formula & symmetry & case & theory & magnetic moment per atom [μB per atom] & observed \\
\hline
L10 CoPt & P4/mmm & +4.5% biaxial strain in the (001) plane, other dimensions held & PBEsol+SOC & 1.2 & unstrained CoPt (P4/mmm): net moment = 1.2 μB/atom \\